According to DFT-r2SCAN, Mn3Fe2Si3 in P63/mcm has a logarithmic volume derivative of the magnetic moment of 0.84 and a bulk modulus B of 160 GPa.
At the DFT-r2SCAN level, Nb₃Se₄ in C2/m shows a logarithmic volume derivative of the magnetic moment of 1.59 and a bulk modulus B of 90.5 GPa.
According to DFT-r2SCAN, In₂Ce in Imma has a logarithmic volume derivative of the magnetic moment of 0.37 and a bulk modulus B of 56.2 GPa.
At the DFT-r2SCAN level, CaFe2Ga9 in P6/mmm shows a logarithmic volume derivative of the magnetic moment of 2.78 and a bulk modulus B of 79.7 GPa.
At the DFT-r2SCAN level, LaCoRu in Imma shows a logarithmic volume derivative of the magnetic moment of 0.68 and a bulk modulus B of 95.6 GPa.
At the DFT-r2SCAN level, Tl₃Tb₅ in I4/mcm (remark: 4f moments left out) shows a logarithmic volume derivative of the magnetic moment of 0.19 and a bulk modulus B of 53.4 GPa.
At the DFT-r2SCAN level, Rh₂NbTi₅ in I4/mmm shows a logarithmic volume derivative of the magnetic moment of 1.58 and a bulk modulus B of 161 GPa.
At the DFT-r2SCAN level, RuO₂ in P4₂/mnm shows a logarithmic volume derivative of the magnetic moment of 3.11 and a bulk modulus B of 261 GPa. In experiments on RuO2 (P42/mnm), the bulk modulus is 270 GPa (single crystal, high-pressure single-crystal X-ray diffraction).
According to DFT-r2SCAN, Sn₅Fe₂Hf₄ in P2/m has a logarithmic volume derivative of the magnetic moment of 2.30 and a bulk modulus B of 100 GPa.
At the DFT-r2SCAN level, Fe5Co24 in I-43m shows a logarithmic volume derivative of the magnetic moment of 0.43 and a bulk modulus B of 217 GPa.
At the DFT-r2SCAN level, Mn₄GeSe₈ in R3̄m shows a logarithmic volume derivative of the magnetic moment of 0.36 and a bulk modulus B of 36.5 GPa.
According to DFT-r2SCAN, Co6GeSi in P4/mmm has a logarithmic volume derivative of the magnetic moment of 0.52 and a bulk modulus B of 203 GPa.